{"formula": "aurostibite (AuSb2)", "case": "at 8 GPa", "measured": "AuSb2 (Pa-3) at ambient pressure: volume 24.60 Å³/atom (diffraction)", "xc": "PBEsol", "volume [Å³ per atom]": 22.9}
{"formula": "TaWTe4", "sg": "P-6m2", "xc": "rev-vdW-DF2", "volume [Å³ per atom]": 26.5}
{"formula": "La2MgNiO6", "sg": "R-3", "xc": "r2SCAN+U", "volume [Å³ per atom]": 11.4}
{"formula": "Lu2BiThO4", "sg": "P4/mmm", "xc": "r2SCAN", "volume [Å³ per atom]": 17.6}
{"formula": "K2PdBr4", "sg": "P4/mmm", "case": "+1% uniaxial strain along [001]", "measured": "unstrained K2PdBr4 (P4/mmm): volume 33.79 Å³/atom (diffraction)", "xc": "r2SCAN", "volume [Å³ per atom]": 34.2}
{"formula": "tetragonal CaInSe2", "sg": "P4/nmm", "xc": "PBEsol", "volume [Å³ per atom]": 25.1}
{"formula": "TlNO3", "sg": "Pnma", "xc": "r2SCAN+rVV10", "volume [Å³ per atom]": 14.9}
{"formula": "monoclinic Rb2WO4", "sg": "C2/m", "measured": "volume 20.38 Å³/atom (diffraction)", "xc": "PBEsol", "volume [Å³ per atom]": 20.1}